Simulation summary

## ZnBe2Te3 [Cc], holes
r2SCAN+SOC results
highest power factor over relaxation time (300 K): 5.8 ×10¹⁰ W/(m K² s)
highest power factor over relaxation time (600 K): 17 ×10¹⁰ W/(m K² s)
highest power factor over relaxation time (900 K): 31 ×10¹⁰ W/(m K² s)

## CoPd2 [C2/m], (001) surface, 17.8 Å film
GGA-PBEsol results
surface energy: 1.63 J/m²

## Ge1 Mg2 Pt5 [Pbam, #55]
r²SCAN results
interband ε2 (0.5 eV): 29
interband ε2 (0.75 eV): 42
interband ε2 (1 eV): 44
interband ε2 (1.25 eV): 52
interband ε2 (1.5 eV): 49
interband ε2 (2 eV): 35

## Ga2 O3, interstitial vanadium diffusion, β-phase, q=+3, unpaired electrons: 2
HSE results
remark: In r2SCAN a form with the displaced host atom further from the guest, or the host further rearranged, lies up to 0.2 eV below the lowest compact form; this method missed its lab check
migration barrier (along [0 0 1]): 0.72 eV

## AlSnAsO6 [P-31c]
r²SCAN results
volume: 9.8 Å³ per atom

## Br2 Cl2 Mn1 Tl2 [C2/m, #12]
r2SCAN+U+rVV10 results
mean Bader basin volume (Tl): 31.5 Å³
mean Bader basin volume (Mn): 12.0 Å³
mean Bader basin volume (Br): 33.7 Å³
mean Bader basin volume (Cl): 30.5 Å³

## Ag2 Al1 Y1(110) surface [Fm$\bar{3}$m, #225], 7.1 Å thick
r2SCAN+rVV10 results
density of states within about 0.2 eV of the Fermi level: 0.534 states/eV per atom

## Co1 Ge2 [Pnnm, #58]
mBEEF results
remark: doubtful: it includes the strain energy of another functional's geometry
energy relative to the I4/mcm structure: 59.65 meV/atom

## Ge6 Mn1 Ni4 [I$\bar{4}$2m, #121]
PBEsol+DMFT results
calculated band gap: 0.00 eV

## InAu2Sb [R-3m]
HSE results
lowest optical phonon at the zone centre (negative if imaginary): 75.83 cm⁻¹

## Cd1 F6 Te1 [R$\bar{3}$, #148]
HSE results
calculated least direct gap: 5.02 eV
calculated band gap with spin-orbit coupling: 4.46 eV
calculated least direct gap with spin-orbit coupling: 4.95 eV

## In2 Sn1 Te1 [I$\bar{4}$2d, #122]
HSE results
calculated band gap: 0.34 eV

## Bi2 O6 W1 [Pca2$_{1}$, #29], Cr on the W site ($\mathrm{Cr_{W}}$)
DD-RSH-CAM results
transition level above valence band (-3/-4): 3.41 eV
transition level below conduction band (-3/-4): 0.55 eV

## BaZr4(PO4)6 [R-3]
r²SCAN results
highest polar longitudinal frequency: 1236 cm-1

## Al1 Ga5 Mg6 [Immm, #71], neutral Ga vacancy defect ($\mathrm{Vac_{Ga}}$) (site 3 of 3), 36-atom supercell, referenced to the pure elements
MACE-MPA-0 (machine-learned potential) results
defect formation energy: 0.69 eV

## amorphous S-Ge-Se-Sb (22 at.% Ge, 21 at.% Se and 13 at.% Sb, balance S)
r2SCAN+rVV10 results
remark: a learned potential made the glass; its conductivities tend to be high
Cahill-Pohl minimum thermal conductivity at 300 K: 0.30 W/(m K)
Cahill-Pohl minimum thermal conductivity at high temperature: 0.30 W/(m K)
longitudinal speed of sound: 2.46 km/s
transverse speed of sound: 1.37 km/s

## Ir2 Rh1 Ta3 [P4/mmm, #123]
r²SCAN results
states at the Fermi level per eV per atom of its element (Ta 5d): 0.86
states at the Fermi level per eV per atom of its element (Rh 4d): 0.37
states at the Fermi level per eV per atom of its element (Ir 5d): 0.36

## Mg1 Te2 Zn1 [Pm, #6]
PET-MAD-S 1.6+D3(BJ) (machine-learned potential) results
volume: 30.5 Å³ per atom

## Be1 Rb2 S4 V1 [Fddd, #70]
r2SCAN+rVV10 results
net moment: 0.12 μB per atom

## Cu2 La2 Y1 [P4/mbm, #127]
r²SCAN results
reflectance (450 nm): 50 %
reflectance (550 nm): 57 %
reflectance (633 nm): 62 %
reflectance (650 nm): 65 %

## B2 S3 [I2$_{1}$3, #199]
r²SCAN results
volume: 66.8 Å³ per atom
observed: B2 S3 (P21/c): volume 20.04 Å³/atom (diffraction)

## Sr2CoPdO5 [Cmc21]
HSE results
calculated band gap: 1.26 eV

## C$_{5}$H$_{3}$NO$_{3}$S [Pna2$_{1}$, #33]
r2SCAN+rVV10 results
mean Bader charge (C): 0.19 e
mean Bader charge (H): 0.15 e
mean Bader charge (O): -0.72 e
mean Bader charge (N): 0.33 e
mean Bader charge (S): 0.43 e

## Ac2 Cs2 S6 U1 [C2/m, #12]
r2SCAN+rVV10 shifted to the HSE06 gap results
onset of direct absorption at 1 per μm: 2.98 eV
calculated onset above band gap: 0.20 eV
onset of direct absorption at 10 per μm: 4.43 eV
direct absorption at 589 nm: 0.00 per μm
efficiency of an ideal solar cell 0.5 μm thick by direct absorption: 3.0 %

## Al4 Ca1 Ir1 Si2 [P4/mmm, #123], strained +3.6% in shear between [100] and [001]
LDA results
density of states within about 0.2 eV of the Fermi level: 0.205 states/eV per atom

## ScZrPd [P4mm]
r²SCAN results
energy of formation: -0.55 eV per atom

## Ca1 Ni1 O5 Y2 [P2$_{1}$/c, #14]
r2SCAN+U results
largest atomic moment: 1.61 μB
magnetisation: 0.00 T
lead of parallel spins over the best other order: -7.8 meV per magnetic atom

## Ga6 La1 Pt1 [P4/mmm, #123]
r²SCAN results
volume: 19.0 Å³ per atom

## Ba3 Ir4 Si16 [I4/mmm, #139]
r²SCAN results
resistivity times mean free path along worst axis: 22.2 ×10⁻¹⁶ Ω m²

## RuO$_{2}$(100) [P4$_{2}$/mnm] with a Cu(110) [Fm$\bar{3}$m] overlayer
r2SCAN+rVV10 results
work of separation: 1.92 J/m²
shortest distance across: 1.93 Å
contact potential: -1.30 eV

## Pt2 Sb1 Sn1 Sr1 [P4/nmm, #129]
r²SCAN results
reflectance (450 nm): 38 %
reflectance (550 nm): 58 %
reflectance (633 nm): 56 %
reflectance (650 nm): 58 %

## Zr5TiCo6 [C2/m]
r²SCAN results
field gradient Vzz (Ti): 1.11 ×10²¹ V/m²
field gradient's asymmetry (Ti): 0.90
quadrupole coupling size (Ti): 6.65 MHz
highest NQR line (Ti): 1.30 MHz